Calculated properties

r2SCAN, quasi-harmonic to first order, at constant pressure, with the electrons' part, if any gives zinc-blende MnSe a heat capacity at constant pressure at 300 K by r2SCAN of 47.4 J/(mol K). Experiment gives MnSe (Fm-3m) a heat capacity of 51 J/(mol K) (298.15 K, evaluated compilation).
DFT-r2SCAN predicts that Pt2Ba5 (space group C2/c, no. 15) has an energy above hull of 63 meV/atom, a cohesive energy of 3.66 eV/atom, a states at Fermi level of 0.71 per eV per atom, an unenhanced Sommerfeld coefficient of 11.76 mJ/(mol K²), a density of 6.20 g/cm³ and a formation energy with spin-orbit coupling of -0.544 eV/atom.
DFT-r2SCAN gives VP3 (space group Imm2, no. 44) an energy above hull of 134 meV/atom, a cohesive energy of 4.10 eV/atom, a states at Fermi level of 0.07 per eV per atom, an unenhanced Sommerfeld coefficient of 0.68 mJ/(mol K²) and a density of 4.21 g/cm³.
PBEsol+DMFT predicts that CoFe2B2 (space group Immm, no. 71) (pressure: 10 GPa) has an electronic heat capacity coefficient γ of 36.490 mJ/(mol K²).
r2SCAN+rVV10 predicts that Sr12RhBi6 (space group R-3) has an energy above hull of 107 meV/atom, a cohesive energy of 3.18 eV/atom, a states at Fermi level of 0.23 per eV per atom, an unenhanced Sommerfeld coefficient of 10.1 mJ/(mol K²), a density of 4.94 g/cm³ and a formation energy with spin-orbit coupling of -0.830 eV/atom.
DFT-r2SCAN gives Al12Mg16S (space group R3m, no. 160) an energy above hull of 103 meV/atom, a cohesive energy of 2.56 eV/atom, a states at Fermi level of 0.34 per eV per atom, an unenhanced Sommerfeld coefficient of 23.2 mJ/(mol K²) and a density of 2.16 g/cm³.
DFT-r2SCAN gives Ca6GeSi2 (space group Immm, no. 71) an energy above hull of 117 meV/atom, a cohesive energy of 3.34 eV/atom, a states at Fermi level of 0.16 per eV per atom, an unenhanced Sommerfeld coefficient of 3.33 mJ/(mol K²) and a density of 2.40 g/cm³.
DFT-r2SCAN gives RhVH (space group P4/mmm, no. 123) an energy above hull of 22 meV/atom, a cohesive energy of 4.48 eV/atom, a states at Fermi level of 0.41 per eV per atom, an unenhanced Sommerfeld coefficient of 2.88 mJ/(mol K²) and a density of 8.90 g/cm³.
DFT-r2SCAN predicts that Zr2GeSb (space group R-3m, no. 166) has an energy above hull of 35 meV/atom, a cohesive energy of 5.26 eV/atom, a states at Fermi level of 0.50 per eV per atom, an unenhanced Sommerfeld coefficient of 4.72 mJ/(mol K²), a density of 6.90 g/cm³ and a formation energy with spin-orbit coupling of -0.814 eV/atom.
DFT-r2SCAN predicts that AlGaTi (space group I4_1/amd, no. 141) has an energy above hull of 0.0 meV/atom, a cohesive energy of 4.19 eV/atom, a states at Fermi level of 0.33 per eV per atom, an unenhanced Sommerfeld coefficient of 2.34 mJ/(mol K²) and a density of 5.14 g/cm³.
PBEsol+DMFT gives the (11-20) Ni3Pd surface (space group R-3m, no. 166) (5.1 Å thick) an electronic heat capacity coefficient γ of 147.60 mJ/(mol K²).
DFT-r2SCAN gives NiMgBN (space group P4/nmm, no. 129) an energy above hull of 65 meV/atom, a cohesive energy of 5.06 eV/atom, a states at Fermi level of 0.12 per eV per atom, an unenhanced Sommerfeld coefficient of 1.16 mJ/(mol K²) and a density of 4.51 g/cm³.
PBEsol+DMFT predicts that FeMn (space group Cmmm, no. 65) has an electronic heat capacity coefficient γ of 14.762 mJ/(mol K²).
DFT-r2SCAN predicts that Rh5MnMg6 (space group Cmmm, no. 65) has an energy above hull of 13 meV/atom, a cohesive energy of 3.83 eV/atom, a states at Fermi level of 0.33 per eV per atom, an unenhanced Sommerfeld coefficient of 9.4 mJ/(mol K²) and a density of 6.53 g/cm³.
PBEsol+DMFT gives WMnCoGa (space group I4/mmm) an electronic heat capacity coefficient γ of 11.880 mJ/(mol K²).
DFT-r2SCAN gives Cu5NiGe2 (space group Pbam, no. 55) an energy above hull of 57 meV/atom, a cohesive energy of 3.99 eV/atom, a states at Fermi level of 0.37 per eV per atom, an unenhanced Sommerfeld coefficient of 6.96 mJ/(mol K²) and a density of 8.94 g/cm³.